Calculated properties

Calculations on tetragonal Li2SrGeSe4 in I-42m, tetragonal (at 1.5 GPa) with LDA yield an atomic volume of 21.9 Å³ per atom. Calculations on monoclinic Tl8S3I2 in C2/m, monoclinic with r²SCAN+rVV10 yield an atomic volume of 35.0 Å³ per atom. Calculations on triclinic C10H8Br2I2Sb2Pt in P-1, triclinic with rVV10 yield an atomic volume of 16.1 Å³ per atom. With BEEF-vdW, we obtain for hexagonal In5C3N in P63mc, hexagonal an atomic volume of 17.5 Å³ per atom. Calculations on monoclinic La3Ru2Si3 in C2/m, monoclinic with r²SCAN+D3(BJ) yield an atomic volume of 22.8 Å³ per atom. Calculations on monoclinic BaAgScS3 in P21/m, monoclinic with r2SCAN yield an atomic volume of 23.3 Å³ per atom. Measurements on AuCu (P4/mmm) find a volume of 14.39 Å³/atom (diffraction). Calculations on AuCu in R-3m with EAM (force field) yield an atomic volume of 14.7 Å³ per atom. When Ba2As (I4/mmm) is measured, the volume is 38.07 Å³/atom (diffraction). With r2SCAN, we obtain for tetragonal Ba2As in I-42d, tetragonal an atomic volume of 42.0 Å³ per atom. With PBEsol, we obtain for La4CON2 in I4/mmm an atomic volume of 18.3 Å³ per atom. With PBEsol, we obtain for TaV2MoO6 in R3 (remark: doubtful: it relaxed to a cell whose proportions differ from the given one's by over 8%) an atomic volume of 10.4 Å³ per atom. Calculations on monoclinic Ni5O4(AsO4)2 in C2/m, monoclinic with r2SCAN yield an atomic volume of 10.5 Å³ per atom. With r2SCAN, we obtain for CoNi2ZnN in P4/mmm an atomic volume of 10.4 Å³ per atom. With r2SCAN, we obtain for Li4OsH6 in R-3c an atomic volume of 8.9 Å³ per atom. In the lab, K2Te (Fm-3m) shows a volume of 46.50 Å³/atom (diffraction). With rev-vdW-DF2, we obtain for antifluorite K2Te an atomic volume of 44.8 Å³ per atom. With rev-vdW-DF2, we obtain for trigonal ZnGa2GeO6 in P-3m1, trigonal an atomic volume of 11.3 Å³ per atom. With r2SCAN, we obtain for monoclinic Y6SnS5 in C2/m, monoclinic an atomic volume of 22.7 Å³ per atom.